DFT results

double perovskite MoMgBa2O6; r2SCAN+rVV10 with independent particles and HSE06's gap, at 589 nm; optical birefringence at λ = 589 nm (provided ħω is below the direct bandgap) 0.000; refractive index n at 589 nm (below the direct band gap) 2.29
GaRuY5 (space group C2, no. 5); r2SCAN; calculated band gap E_g 0.00 eV
MnCoSe3 (space group R3c, no. 161); r2SCAN; heat of formation -0.48 eV per atom
zinc-blende aluminum arsenide (space group F-43m, no. 216), -2.4% axial strain in the [110] direction; PBEsol; effective mass of electrons 0.31 mₑ [experimental value: unstrained AlAs (zincblende, F-43m): electron mass = 0.35 m_e (X minimum)]
fluorite-type nickel disilicide; r2SCAN; electrical resistivity at 300 K 11.7 μΩ-cm [experimental value: resistivity = 50 μΩ cm (295 K)]
hexagonal WO3 (space group P6/mmm); PBEsol; calculated band gap E_g 0.58 eV [experimental value: WO3 (hexagonal, P6/mmm): optical gap = 3.17 eV (nanostructure, hydrothermal nanosheet film grown with 20% ethanol, UV-Vis Tauc plot)]
HoN (space group Fm-3m); r2SCAN; density 10.38 g/cm^3 [experimental value: density = 10.19 g/cm³ (X-ray density)]
PtKSb (space group P63/mmc, no. 194); PBE; density 6.28 g/cm^3; energy above the convex hull of competing phases 16 meV atom⁻¹; cohesive energy E_c 3.42 eV per atom; density of states at the Fermi energy 0.80 per eV per atom
antifluorite Li2Te (space group Fm-3m); PBEsol; volume per atom 22.5 Å3/atom [experimental value: volume = 22.93 Å³/atom (diffraction)]
InRb (space group Fd-3m, no. 227); PET-OMat-S (machine-learned potential); elastic tensor component C11 18.45 GPa; elastic tensor component C12 8.26 GPa; elastic tensor component C44 0.28 GPa
Cu2NaS2 (space group P-3m1, no. 164); r2SCAN+rVV10; integrated solar absorptance A_sol of an optically flat surface 59 %; negative of the ratio of the real to the imaginary part of the permittivity at 633 nm 0.00; R(633 nm) 7 %
Co2LiSe2 (space group P-3m1, no. 164); r2SCAN; density 5.33 g/cm^3; energy above the convex hull of competing phases 138 meV atom⁻¹; cohesive energy E_c 3.69 eV per atom; density of states at the Fermi energy 0.26 per eV per atom
otavite (cadmium carbonate); PBE; calculated band gap E_g 2.60 eV
Sn3ScCl9 (space group R-3, no. 148); r2SCAN, of the electrons alone, at long wavelengths; birefringence Δn 0.092; real part of the refractive index 2.023
Cu2YbP2 (space group I4/mmm, no. 139); r2SCAN; heat of formation -0.70 eV per atom
PbSiCSn (space group P3m1, no. 156); PBEsol; volume per atom 22.8 Å3/atom